First-principles data

* W2Mo (Cmcm): r2SCAN meta-GGA shear modulus 150 GPa, Young's modulus 387 GPa
* ScFe6Ga6 (Immm): r2SCAN meta-GGA shear modulus 73 GPa, Young's modulus 185 GPa
* Ba5VN5 (C2/m): r²SCAN+rVV10 shear modulus 14.1 GPa, Young's modulus 37.0 GPa, Poisson ratio 0.31, density 4.90 g/cm³, hydrostatic bulk modulus 29.0 GPa, universal anisotropy index 4.6
* Mn2Pd9Zn (P4/mmm): r2SCAN meta-GGA shear modulus 49.5 GPa, Young's modulus 135 GPa, Poisson ratio 0.36, density 10.6 g/cm³, hydrostatic bulk modulus 164 GPa, universal anisotropy index 1.6
* Zr5Rh4Pd (P4/mmm): r2SCAN meta-GGA shear modulus 25.1 GPa, Young's modulus 71.6 GPa, Poisson ratio 0.43, density 9.06 g/cm³, hydrostatic bulk modulus 169 GPa, universal anisotropy index 4.3
* ErNi4B (P6/mmm): r2SCAN meta-GGA shear modulus 86 GPa, Young's modulus 223 GPa
* TmTi2Ga4 (I4/mmm): r2SCAN meta-GGA shear modulus 64.6 GPa, Young's modulus 161 GPa, Poisson ratio 0.24, density 7.42 g/cm³, hydrostatic bulk modulus 104 GPa, universal anisotropy index 0.37
* Hf4N3 (R-3m): r2SCAN meta-GGA shear modulus 151 GPa, Young's modulus 374 GPa
* BiVMoO7 (P-1): r²SCAN+rVV10 shear modulus 41 GPa, Young's modulus 103 GPa
* La2SnGe (P21/m): r2SCAN meta-GGA shear modulus 37.7 GPa, Young's modulus 94.4 GPa, Poisson ratio 0.25, density 6.56 g/cm³, hydrostatic bulk modulus 63.0 GPa, universal anisotropy index 0.87
* TaMo5 (C2/m): r2SCAN meta-GGA shear modulus 119 GPa, Young's modulus 310 GPa
* Zr3Sn (Cmcm): r2SCAN meta-GGA shear modulus 46.3 GPa, Young's modulus 121 GPa, Poisson ratio 0.31, density 7.29 g/cm³, hydrostatic bulk modulus 103 GPa, universal anisotropy index 0.47
* LaAs5 (P21/m): r2SCAN meta-GGA shear modulus 28.2 GPa, Young's modulus 71.5 GPa, Poisson ratio 0.27, density 5.83 g/cm³, hydrostatic bulk modulus 48.3 GPa, universal anisotropy index 1.0
* CuTi2Te4 (Fd-3m): r²SCAN+rVV10 shear modulus 24.8 GPa, Young's modulus 66.0 GPa, Poisson ratio 0.33, density 6.16 g/cm³, hydrostatic bulk modulus 65.6 GPa, universal anisotropy index 0.02
* Mn3Sc3S8 (C2/m): r2SCAN meta-GGA shear modulus 28.2 GPa, Young's modulus 75.1 GPa, Poisson ratio 0.33, density 3.18 g/cm³, hydrostatic bulk modulus 74.9 GPa, universal anisotropy index 0.53
* Ti2Rh3In2 (R-3m): r2SCAN meta-GGA shear modulus 62.0 GPa, Young's modulus 163 GPa, Poisson ratio 0.32, density 8.80 g/cm³, hydrostatic bulk modulus 148 GPa, universal anisotropy index 0.14
* Ti3Si2 (P4/mbm): r2SCAN meta-GGA shear modulus 112 GPa, Young's modulus 270 GPa
* Ca2Cu4Ga3Ge (P-4m2): r2SCAN meta-GGA shear modulus 28.1 GPa, Young's modulus 75.4 GPa, Poisson ratio 0.34, density 5.87 g/cm³, hydrostatic bulk modulus 79.6 GPa
* SrMgPd (Pnma): r2SCAN meta-GGA shear modulus 20.7 GPa, Young's modulus 53.8 GPa, Poisson ratio 0.30, density 4.84 g/cm³, hydrostatic bulk modulus 44.4 GPa, universal anisotropy index 0.68
* La2Au2As3 (C2/m): r2SCAN meta-GGA shear modulus 36.0 GPa, Young's modulus 93.2 GPa, Poisson ratio 0.29, density 8.80 g/cm³, hydrostatic bulk modulus 73.2 GPa, universal anisotropy index 0.67
* stannous oxide (P2_12_12_1): r2SCAN meta-GGA shear modulus 15.0 GPa, Young's modulus 37.4 GPa, Poisson ratio 0.25, density 5.69 g/cm³, hydrostatic bulk modulus 24.2 GPa, universal anisotropy index 1.1; vs observed: SnO (P4/nmm): bulk modulus = 35 GPa (powder, energy-dispersive X-ray diffraction under pressure); SnO (tetragonal, PbO (red) type, P4/nmm): density = 6.4 g/cm³ (X-ray)
* PdZn5 (Cmmm): r2SCAN meta-GGA shear modulus 38.8 GPa, Young's modulus 105 GPa, Poisson ratio 0.35, density 8.64 g/cm³, hydrostatic bulk modulus 119 GPa, universal anisotropy index 2.1
* bismuth diselenide (C2/m): r²SCAN+rVV10 shear modulus 11.0 GPa, Young's modulus 28.0 GPa, Poisson ratio 0.28, density 6.73 g/cm³, hydrostatic bulk modulus 19.3 GPa, universal anisotropy index 4.5
* V6NiAu (Pm-3): r2SCAN meta-GGA shear modulus 94.3 GPa, Young's modulus 240 GPa, Poisson ratio 0.27, density 8.60 g/cm³, hydrostatic bulk modulus 176 GPa, universal anisotropy index 0.49